Al1 Cu1 Ru2 in P4/mmm, #123 by PET-OMat-S (machine-learned potential) → volume 13.2 Å³ per atom
SrAsH in P21/m, +1.6% biaxial strain in the (010) plane by HSE06 → volume 22.9 Å³ per atom
In1 P2 Rb3 in Ibam, #72 by MACE-MPA-0 (machine-learned potential) → volume 35.4 Å³ per atom
Ru2 Sr1 Te5 in Pca2₁, #29 by r²SCAN → volume 27.0 Å³ per atom
C1 Dy1 Fe2 Si1 in Cmcm, #63 by r²SCAN → volume 13.5 Å³ per atom
Ga1 N1 O6 Zn2 in Ima2, #46 by r2SCAN+rVV10 → volume 11.5 Å³ per atom
Al1 Fe14 Mn1 in Cmmm, #65 by r²SCAN → volume 11.9 Å³ per atom
Pd1 Sn4 in P4/nbm, #125 by r²SCAN → volume 24.3 Å³ per atom [expt.: Pd1 Sn4 (Aea2): volume 23.55 Å³/atom (diffraction)]
Al1 La4 Pt1 in P2₁/m, #11 by r²SCAN → volume 29.6 Å³ per atom
Al1 O6 Pb2 Ta1 in Fm3̄m, #225 by PET-OMAD-S (machine-learned potential) → volume 12.0 Å³ per atom
Al2 Fe1 U1 in Cmcm, #63 by r²SCAN → volume 17.0 Å³ per atom
Mg2AlSi2 in Immm by r²SCAN → volume 17.9 Å³ per atom
CsPtHCl6 in P1 by r2SCAN+rVV10 → volume 27.1 Å³ per atom
C₆H₁₄N₄O₆ in P2₁/c, #14 by rVV10 → volume 8.5 Å³ per atom [expt.: volume 9.47 Å³/atom (300 K, diffraction)]
In1 Mg5 Pt6 in Immm, #71 by r²SCAN → volume 15.8 Å³ per atom
K2 N2 Si1 in Ibam, #72 by r²SCAN → volume 16.5 Å³ per atom